Simulation summary

Formula  Symmetry  System  expt.  Functional  Result
Y2Cu2Sn  Cmmm  -  -  DFT-r2SCAN  distance to the convex hull 42 meV atom⁻¹; cohesive energy 4.36 eV per atom; electronic density of states at the Fermi level N(EF) 0.71 per eV per atom; unenhanced Sommerfeld coefficient γ 8.40 mJ/(mol K²); density 6.63 g/cm^3; E_form (SOC) -0.506 eV per atom
Sr3Ni2Sn3  C2/m  -  -  DFT-r2SCAN  distance to the convex hull 82 meV atom⁻¹; cohesive energy 3.57 eV per atom; electronic density of states at the Fermi level N(EF) 0.55 per eV per atom; unenhanced Sommerfeld coefficient γ 10.32 mJ/(mol K²); density 5.62 g/cm^3; E_form (SOC) -0.516 eV per atom
orthorhombic ruthenium diboride (RuB2)  -  (100) in-plane biaxial strain of -0.5%  RuB2 (Pmmn): Sommerfeld coefficient 1.65 mJ/(mol K²) (from 0.085 to 3 K, from the heat capacity, on a polycrystal)  PBEsol+DMFT  γ 1.539 mJ/(mol K²)
RuOCl2  Immm  -  -  r2SCAN+rVV10  vibrational entropy at 50 K 7.6 J/(mol K); vibrational entropy at 100 K 25.6 J/(mol K); vibrational entropy at 200 K 64.4 J/(mol K); vibrational entropy at 298 K 95.6 J/(mol K); vibrational entropy at 600 K 158.0 J/(mol K); vibrational entropy at 1000 K 207.2 J/(mol K)